Within r²SCAN, LiZrCoSn in F-43m is found to have an energy of formation of -0.45 eV per atom. Within r²SCAN, Ni₈Rh₆Ta in P1̄, #2 is found to have a states at the Fermi level of 0.95 per eV per atom. Within r2SCAN+U, FeO₄Ru in P2₁/c, #14 (absolute temperature 600 K) is found to have a lattice thermal conductivity within one 100 nm grain (a) of 5.3 W/(m K), a lattice thermal conductivity within one 100 nm grain (b) of 5.3 W/(m K) and a lattice thermal conductivity within one 100 nm grain (c) of 5.8 W/(m K). MgP₂ in I4₁22, #98 was studied in r²SCAN, where its energy of formation equals -0.47 eV per atom. Within r²SCAN, Cl₂CuO₂Sr₂ in I4/mmm, #139 (uniaxial [110] strain of +3%) is found to have a lattice constant a of 4.013 Å, a lattice constant c of 15.60 Å, a density of 4.520 g/cm³, a mean distance to the nearest neighbour of 2.423 Å, a shortest distance from Cu to its first shell of neighbours of 2.007 Å and a longest distance from Cu to its first shell of neighbours of 2.007 Å. Experimentally, unstrained Cl2CuO2Sr2 (I4/mmm) has a = 3.975, c = 15.618 Å (diffraction). Within r²SCAN, Cs₂F₁₂Ga₃Tl in R3̄m, #166 is found to have a mean electron mass of 1.50 electron masses. Within r²SCAN, As₂MnRh in Pmc2₁, #26 is found to have a bulk modulus of 92 GPa. Within r2SCAN+D3(BJ)-ATM, KO₂Tl in P6₃/mmc, #194 (with the lattice vectors of KInO₂) is found to have a lowest optical phonon at the zone centre (negative if imaginary) of 48.05 cm⁻¹, a mean electronic relative permittivity of 4.330 and a long-wavelength refractive index (mean over directions) of 2.081. Within r²SCAN, Li2Zr5N7 in C2/m is found to have a density of 5.80 g/cm³, an energy above competing phases of 18 meV/atom, a cohesive energy of 6.38 eV/atom and a states at Fermi level of 0.16 per eV per atom. Within r²SCAN, FeNiSn4 in P4/mcc is found to have a states at Fermi level with spin-orbit coupling of 0.31 per eV per atom. The (010) surface of CuInS2 in Pna21 (3.9 Å film) was studied in PET-OMat-S (machine-learned potential), where its surface energy equals 0.35 J/m². Ru₃Sc₂Si₃Ti in Amm2, #38 was studied in PET-MAD-S 1.6 (machine-learned potential), where its volume equals 14.9 Å³ per atom. CaPtZn in Pnma, #62 was studied in r²SCAN, where its quadrupole coupling size (Zn) equals 8.00 MHz and its highest NQR line (Zn) equals 2.24 MHz. HgSnTe₄Tl₂ in I4̄2m, #121 was studied in AMSET (on r2SCAN's bands), where its mobility of electrons in the cell equals 188.1 cm²/(V s) and its mobility of holes in the cell equals 26.5 cm²/(V s). Within r2SCAN+U, F₇Mn₆O₅ in Amm2, #38 (remark: metallic, and in good metals electrons carry most of the heat) is found to have a bulk over shear modulus of 2.95, a longitudinal sound speed of 6.41 km/s, a transverse sound speed of 3.10 km/s, a mean sound speed of 3.48 km/s, a Debye temperature of 461 K and a minimum lattice thermal conductivity of 1.4 W/(m K). AlFe₃Ni₄ in I4/mmm, #139 was studied in r2SCAN + SOC, where its orbital moments (spins along c, Ni) equals 0.039 μB and its orbital moments (spins along a, Ni) equals 0.033 μB.